DFT results

compound & symmetry & case & method & remark & result & experiment \\
\hline
TaNbCu₃Al₃ & P4mm & - & HSEsol & - & calculated band gap 0.00 eV & - \\
MnO2 & I4/m & - & r²SCAN+U & without LO-TO splitting & highest zone-center phonon 809 cm⁻¹ & MnO2 (lambda, delithiated spinel, Fd-3m): highest zone-centre phonon 640 cm⁻¹ (powder, ex situ Raman mapping) \\
CaSb4Te7 & P-3m1 & holes & HSE06+SOC & - & Seebeck coefficient at 600 K (doping 1e+19 per cm³) 226 μV/K; Seebeck coefficient at 600 K (doping 1e+20 per cm³) 128 μV/K; Seebeck coefficient at 600 K (doping 1e+21 per cm³) 33 μV/K & - \\
Ra₂HfSnO₆ & Fm3̄m & - & r2SCAN meta-GGA & - & electron density of states mass 0.35 m_e; effective density of conduction states at 300 K 5.1e+18 per cm³; distance to the next conduction band 1.18 eV; hole mass 2.3 m_e; hole density of states mass 9.8 m_e; effective density of valence states at 300 K 7.7e+20 per cm³ & - \\
C₁₆H₂₀O₂ & P1̄ & - & r²SCAN+rVV10 & - & electron effective mass 5.70 electron masses & - \\
MgB2SiO6 & R-3 & - & r2SCAN meta-GGA & - & lowest optical phonon at the zone centre (negative if imaginary) 300.2 cm⁻¹; mean lattice thermal conductivity at 300 K 25.97 W/(m K); lattice thermal conductivity across the c axis at 300 K 30.50 W/(m K); lattice thermal conductivity along the c axis at 300 K 16.91 W/(m K); mean lattice thermal conductivity at 300 K with a single isotope of each element 26.75 W/(m K) & - \\
β-PbF₂ (111)/rhombohedral RbHoS₂ (0001) & - & - & r²SCAN+rVV10 & - & work of separation 0.229 J/m²; shortest distance across 3.11 Å; interface dipole 0.863 eV & - \\
LiScO₂ (lithium scandate) & R3̄m & (0001) surface & r2SCAN meta-GGA & - & surface energy 0.87 J/m² & - \\
Al₅N₄P & I4̄m2 & - & r2SCAN meta-GGA & - & lowest optical phonon at the zone centre (negative if imaginary) 143.6 cm⁻¹ & - \\
K₂Er₂HfSe₆ & C2/m & - & HSE06 hybrid DFT & 4f levels left out & calculated band gap 2.30 eV & - \\
olivine-type NaHoGeO₄ & - & - & r2SCAN meta-GGA & 4f levels left out & energy above hull 0.0 meV/atom; density 5.64 g/cm³ & - \\
Sr₃MgBr₈ & C222 & - & r²SCAN+rVV10 & - & nearest neighbours (Mg–Br) 2.67 Å; nearest neighbours (Sr–Br) 2.99 Å & - \\
ScIrGe & Pnma & - & HSE06+SOC & - & undoped Seebeck coefficient with scattering by density of states (300 K) 41 μV/K; undoped Seebeck coefficient with scattering by density of states (600 K) 39 μV/K; undoped Seebeck coefficient with scattering by density of states (900 K) 37 μV/K & - \\
Tl₃Tm₂ScTe₆ & C2/m & - & r²SCAN+rVV10 shifted to the HSE06 gap & 4f levels left out & calculated onset above band gap 1.22 eV; onset of direct absorption at 10 per μm 2.47 eV; direct absorption at 589 nm 1.2 per μm; efficiency of an ideal solar cell 0.5 μm thick by direct absorption 8.4 % & - \\
CaAg₆Au₆ & Immm & - & r2SCAN meta-GGA & - & nearest neighbours (Au–Au) 2.74 Å; nearest neighbours (Ag–Au) 2.77 Å; nearest neighbours (Ag–Ag) 2.79 Å; nearest neighbours (Ca–Ag) 3.36 Å & - \\
C₁₂H₄F₆ & C2/c & - & r²SCAN+rVV10 & - & mean Bader basin volume (C) 9.3 Å³; mean Bader basin volume (H) 6.0 Å³; mean Bader basin volume (F) 14.5 Å³ & - \\
rhombohedral CrI₃ (0001)/cubic Mg₂Ge (111) & - & - & r²SCAN+rVV10 with HSE06 band edges & - & valence offset (film less substrate) -0.96 eV; conduction offset (film less substrate) 0.10 eV & - \\
ordered CuGe₀.₇₅Si₀.₂₅O₃ & Pmm2 & - & r²SCAN+U+rVV10 & - & formation energy -1.62 eV per atom & - \\
CAs₂O₅ & P1 & - & r²SCAN+rVV10 & - & elastic constant (C45) 12.2 GPa; elastic constant (C46) 9.6 GPa; elastic constant (C56) 3.7 GPa & - \\
Cr7Ge & Pm-3 & - & r2SCAN meta-GGA & the magnetic order is undecided & magnetic moment 0.26 μB per atom & - \\
Zr₅Ge₃N & P6₃/mcm & neutral Zr-on-Ge antisite (Zr_{Ge}), 36-atom supercell, elemental reference states & GGA-PBEsol & - & formation energy 3.58 eV & - \\
K₃Pb₂US₆ & C2/m & - & r²SCAN+rVV10 & - & sizes of spin moments (with spin-orbit coupling, U) 1.10 μB; net spin moment (with spin-orbit coupling) 0.93 μB per formula unit & - \\
BaSi₇N₁₀ & Pc & Si vacancy (V_{Si}), on the 2a site, fractional coordinates 0.42, 0.03, 0.34 & HSE06 hybrid DFT & further charges may be stable & transition level above valence band (-2/-3) 2.29 eV; transition level below conduction band (-2/-3) 2.98 eV; transition level above valence band (-3/-4) 3.28 eV; transition level below conduction band (-3/-4) 1.99 eV & - \\
InₓGa₁₋ₓP (x = 0.9375)/Cd₀.₉₃₇₅Mg₀.₀₆₂₅S₀.₉₃₇₅Te₀.₀₆₂₅ heterojunction grown on InP(110) & - & - & HSE06+SOC & - & hole barrier from the first layer into the second 0.649 eV; calculated first layer's gap 1.351 eV; calculated second layer's gap 1.884 eV & - \\